Benchmark for NbO (Pm-3m)

### Heat capacity at 300 K
| source | value | notes |
|---|---|---|
| a learned potential, quasi-harmonic to first order, at constant pressure, without any electrons' part, on a structure that the potential relaxed and DFT didn't | 39.6 J/(K mol NbO) | calculated |
| experiment | 9.86 cal/(mol K) | heat capacity, 298 K |
| experiment | 41.3 J/(mol K) | heat capacity, 300 K |
| experiment | 41.18 J/(mol K) | heat capacity, 300 K |
| experiment | 41.112 J/(mol K) | heat capacity, NaCl type with ordered vacancies, 298.15 K, from fit to enthalpy data measured at 420-1702 K |

### Thermal expansion at 300 K
| source | value | notes |
|---|---|---|
| a learned potential, quasi-harmonic to first order, on a structure that the potential relaxed and DFT didn't | 4.8 10⁻⁶/K | calculated |
| experiment | 4.8 10⁻⁶/K | 295 to 1123 K, quoted in a table |